First-principles data

| Formula | Symmetry | System | experiment | Functional | Result |
|---|---|---|---|---|---|
| orthorhombic OsB2 | Pmmn | +2.4% biaxial strain in the (010) plane | OsB2 (Pmmn): a = 2.873 Å (powder XRD, on the paper's own axes); unstrained OsB2 (orthorhombic, Pmmn): density 12.83 g/cm³ (theoretical density from lattice) | PBEsol | lattice constant a 2.931 Å; lattice constant b 4.598 Å; lattice constant c 4.160 Å; density 12.55 g/cm³; mean distance to the nearest neighbour 1.933 Å; shortest distance from Os to its first shell of neighbours 2.196 Å |
| anatase TiO2 | - | ε_biax = +1.5% in the (110) plane | unstrained TiO2 (anatase, I41/amd): a = 3.78, c = 9.51 Å (300 K), density 3.84 g/cm³ | PBEsol | lattice constant a 3.771 Å; lattice constant c 9.707 Å; density 3.845 g/cm³; mean distance to the nearest neighbour 1.934 Å; shortest distance from O to its first shell of neighbours 1.934 Å; longest distance from O to its first shell of neighbours 1.996 Å |
| LiScS2 | R-3m | at 4 GPa | LiScS2 (R-3m) at ambient pressure: a = 3.687 Å (powder diffraction) | PBEsol | lattice constant a 3.593 Å; lattice constant c 17.55 Å; density 2.946 g/cm³; mean distance to the nearest neighbour 2.534 Å; shortest distance from Li to its first shell of neighbours 2.545 Å; longest distance from Li to its first shell of neighbours 2.545 Å |
| antifluorite K2S | - | - | a = 7.39 Å (fluorite, X-ray diffraction), density 1805 kg/m³ (287 K) | PBEsol | lattice constant a 7.343 Å; density 1.850 g/cm³; mean distance to the nearest neighbour 3.180 Å; mean distance from K to its 4 nearest neighbours 3.180 Å |
| MnP-type PdSi | - | ε_biax = -0.75% in the (001) plane | PdSi (Pnma): a = 5.65, b = 3.4, c = 6.15 Å (powder, X-ray diffraction, on the paper's own axes); unstrained PdSi (Pnma): density 7.69 g/cm³ | PBE | lattice constant a 5.574 Å; lattice constant b 3.447 Å; lattice constant c 6.220 Å; density 7.476 g/cm³; mean distance to the nearest neighbour 2.451 Å; shortest distance from Pd to its first shell of neighbours 2.451 Å |
| WNb | Cmme | - | - | PBE | lattice constant a 3.229 Å; lattice constant b 4.574 Å; lattice constant c 9.208 Å; density 13.52 g/cm³; mean distance to the nearest neighbour 2.760 Å; shortest distance between two atoms 2.721 Å |
| rock-salt NaF | Fm-3m | +2% uniaxial strain along [111] | unstrained NaF (fcc, Fm-3m): a = 4.623 Å (298 K); unstrained NaF (villiaumite, Fm-3m): density 2.78 g/cm³ | PBEsol | lattice constant a 4.661 Å; density 2.755 g/cm³; mean distance to the nearest neighbour 2.331 Å; shortest distance from Na to its first shell of neighbours 2.331 Å; longest distance from Na to its first shell of neighbours 2.331 Å; mean transverse strain -0.513 % |
| Sn8CuAu | C222 | - | - | PBEsol | lattice constant a 6.437 Å; lattice constant b 11.61 Å; lattice constant c 6.452 Å; density 8.337 g/cm³; mean distance to the nearest neighbour 2.772 Å |
| rutile SnO2 | - | ε_biax = +1.5% in the (001) plane | unstrained SnO2 (cassiterite, P42/mnm): density 6.9 g/cm³ (average for mineral); unstrained SnO2 (rutile, P42/mnm): a = 4.737, c = 3.186 Å (low temperature) | PBEsol | lattice constant a 4.847 Å; lattice constant c 3.189 Å; density 6.681 g/cm³; mean distance to the nearest neighbour 2.074 Å; shortest distance from Sn to its first shell of neighbours 2.074 Å; longest distance from Sn to its first shell of neighbours 2.101 Å |
| NiAs-type ScTe | - | -2.4% [0001] uniaxial strain | unstrained ScTe (NiAs type, P63/mmc): a = 4.12, c = 6.748 Å (298 K); unstrained ScTe (hexagonal, P63/mmc): density 5.65 g/cm³ (298 K) | PBEsol | lattice constant a 4.090 Å; lattice constant c 6.773 Å; density 5.841 g/cm³; mean distance to the nearest neighbour 2.906 Å; shortest distance from Te to its first shell of neighbours 2.906 Å; longest distance from Te to its first shell of neighbours 2.906 Å |
| zinc blende GaAs | - | - | a = 5.65 Å (unstrained), density 5.316 g/cm³ (zincblende, 300 K) | PBEsol | lattice constant a 5.663 Å; density 5.289 g/cm³; mean distance to the nearest neighbour 2.452 Å |
| CuPt-ordered InAlP2 | R3m | - | - | PBE | lattice constant a 4.049 Å; lattice constant c 19.88 Å; density 3.597 g/cm³; mean distance to the nearest neighbour 2.428 Å; mean distance from In to its 4 nearest neighbours 2.540 Å |
| Cd3Y | Fm-3m | - | a = 7.412 Å (diffraction) | r2SCAN | lattice constant a 7.131 Å; density 7.807 g/cm³; mean distance to the nearest neighbour 3.088 Å; shortest distance from Y to its first shell of neighbours 3.088 Å; longest distance from Y to its first shell of neighbours 3.088 Å |
| rock-salt TiC | Fm-3m | - | a = 4.31 Å (recommended value from several X-ray determinations), density 4.93 g/cm³ (face-centred cubic, 298 K) | PBEsol | lattice constant a 4.295 Å; density 5.021 g/cm³; mean distance to the nearest neighbour 2.147 Å |
| c-BN | - | - | a = 3.62 Å (cubic), density 3.48 g/cm³ (cubic (β)) | PBEsol | lattice constant a 3.608 Å; density 3.510 g/cm³; mean distance to the nearest neighbour 1.562 Å; shortest distance from B to another atom 1.562 Å |
| AlPdHf | F-43m | Ag_{Pd}, x_Ag = 12.5% | - | PBEsol | lattice constant a 6.148 Å; mean distance from the doped site to its 8 nearest neighbours 2.693 Å; change in volume per atom 0.503 % |
| MnAgRb2F6 | Fm-3m | +1.6% [111] uniaxial strain | - | PBEsol | lattice constant a 8.588 Å; density 4.697 g/cm³; mean distance to the nearest neighbour 2.198 Å; shortest distance from Rb to its first shell of neighbours 3.021 Å; longest distance from Rb to its first shell of neighbours 3.082 Å; mean transverse strain -0.591 % |
| antiperovskite AlLa3N | Pm-3m | - | a = 5.07 Å (cubic, nitrogen-deficient) | PBEsol | lattice constant a 5.027 Å; density 5.982 g/cm³; mean distance to the nearest neighbour 2.722 Å; mean distance from Al to its 12 nearest neighbours 3.555 Å |
| PtTiSi2 | Pmn21 | - | - | PBEsol | lattice constant a 4.026 Å; lattice constant b 5.577 Å; lattice constant c 5.071 Å; density 8.726 g/cm³; mean distance to the nearest neighbour 2.544 Å; shortest distance between two atoms 2.523 Å |
| AlBPSb | P3m1 | +0.8% uniaxial strain along [0001] | - | PBEsol | lattice constant a 3.744 Å; lattice constant c 6.385 Å; density 4.081 g/cm³; mean distance to the nearest neighbour 2.158 Å; shortest distance from B to its first shell of neighbours 1.994 Å; longest distance from B to its first shell of neighbours 1.994 Å |
| NiPtGeSi | Pm | Ga_{Pt} (next to 2 Ge, 2 Ni, 2 Pt and 4 Si), substituted fraction x = 1/8 | - | PBE | lattice constant a 5.374 Å; lattice constant b 3.633 Å; lattice constant c 6.037 Å; mean distance from the doped site to its 10 nearest neighbours 2.710 Å; change in volume per atom 0.984 % |
| InCu2Zr | Fm-3m | - | a = 6.37 Å (diffraction) | PBEsol | lattice constant a 6.346 Å; density 8.658 g/cm³; mean distance to the nearest neighbour 2.748 Å |
| macedonite (TiPbO3) | - | - | a = 3.897, c = 4.144 Å (tetragonal), density 7.9 g/cm³ (single crystal) | PBEsol | lattice constant a 3.875 Å; density 7.998 g/cm³; mean distance to the nearest neighbour 1.999 Å; mean distance from Ti to its 5 nearest neighbours 1.929 Å |
| ordered TaW0.5Mo0.5C2 | Amm2 | - | - | r2SCAN | lattice constant a 2.972 Å; lattice constant b 5.703 Å; lattice constant c 10.31 Å |